DFT results

According to DFT-PBEsol, TaTi2C3 (P-3m1) has a heat of formation of -0.9 eV/atom.
At the DFT-r2SCAN level, PaRhP (P-6m2) shows a heat of formation of -1.3 eV/atom.
According to DFT-r2SCAN, TmMg2Ir4B (P2/m, no. 10) has a heat of formation of -0.6 eV/atom.
At the r2SCAN+U+rVV10 level, CoTeO3 (Pnma, no. 62) shows a heat of formation of -1.2 eV/atom.
At the r2SCAN+rVV10 level, LiGe2SbTe4 (Cmmm, no. 65) shows a heat of formation of -0.3 eV/atom.
At the DFT-PBEsol level, NiAl3 (P-6m2, no. 187) shows a heat of formation of -0.2 eV/atom. Experimentally, NiAl3 (orthorhombic, Pnma) has a formation enthalpy of -36 kcal/mol, or -0.39 eV/atom (298 K).
According to r2SCAN+U, CoMnO3 (R3c, no. 161) has a heat of formation of -1.6 eV/atom.
At the r2SCAN+U level, NaMoF4 (P21/c, no. 14) shows a heat of formation of -2.9 eV/atom.
According to r2SCAN+rVV10, Ni2SbF6 (P-31m, no. 162) has a heat of formation of -2.0 eV/atom.
According to DFT-PBE, AlWCAs (P3m1) has a heat of formation of 0.3 eV/atom.
At the DFT-r2SCAN level, BaPb3-type YAl3 shows a heat of formation of -0.5 eV/atom. Experiment gives YAl3 (P63/mmc) a formation enthalpy of -185.6 kJ/mol, or -0.4809 eV/atom (Calvet calorimetry).
According to DFT-r2SCAN, Li2MgTi2N4 (P-4m2, no. 115) has a heat of formation of -1.2 eV/atom.
According to r2SCAN+D4, Cu2SO4 (Fddd, no. 70) has a heat of formation of -1.0 eV/atom. Measurements on it find a formation enthalpy of -748 kJ/mol (298.15 K).
According to DFT-r2SCAN, ScAlCO (P3m1, no. 156) has a heat of formation of -1.9 eV/atom.
At the r2SCAN+D4 level, NSF (P1) shows a heat of formation of -0.5 eV/atom.
At the r2SCAN+rVV10 level, LiTlS (P4/nmm, no. 129) shows a heat of formation of -0.9 eV/atom.
According to DFT-PBE, NaCoH3 (Pm-3m, no. 221) has a heat of formation of -0.1 eV/atom.
At the DFT-r2SCAN level, Pt3Sb (Pm-3m) shows a heat of formation of -0.1 eV/atom.
At the DFT-r2SCAN level, Zn4TlAs3 (Amm2, no. 38) shows a heat of formation of -0.2 eV/atom.
According to DFT-PBEsol, CaBe2As2 (P-3m1) has a heat of formation of -0.6 eV/atom.
According to AM05, half-Heusler ZrCoBi has a heat of formation of -0.5 eV/atom.
According to DFT-r2SCAN, GaPH2I2 (C2221, no. 20) has a heat of formation of -0.4 eV/atom.
According to DFT-PBE, Mg4Rh3 (I-43d, no. 220) (NM calculation) has a heat of formation of -0.2 eV/atom.
According to r2SCAN+rVV10, Ra2Ca2Hg (Immm, no. 71) has a heat of formation of -0.2 eV/atom.
At the DFT-PBE level, Ta4BTe (Cmcm, no. 63) shows a heat of formation of -0.4 eV/atom.
According to DFT-r2SCAN, SrSi (Cmcm, no. 63) has a heat of formation of -0.6 eV/atom. Measurements on it find a formation enthalpy of -103.4 kJ/mol (powder, 298 K, Knudsen effusion mass spectrometry and weight loss).
According to DFT-PBEsol, CsPd2H (Fd-3m) has a heat of formation of -0.2 eV/atom.
At the r2SCAN+rVV10 level, MgZnSi2O6 orthopyroxene shows a heat of formation of -2.8 eV/atom.
At the DFT-r2SCAN level, Sc5In3 (R-3m) shows a heat of formation of -0.4 eV/atom.
According to DFT-HSE06, Zn2SnSeS3 (Cm) has a heat of formation of -0.7 eV/atom.
According to DFT-PBE, HgF2 (Fm-3m, no. 225) has a heat of formation of -1.4 eV/atom. Measurements on it find a formation enthalpy of -422.58 kJ/mol (298 K).
At the DFT (LDA) level, ordered Hf0.25Zr0.75N (P-6m2, no. 187) shows a heat of formation of -2.2 eV/atom.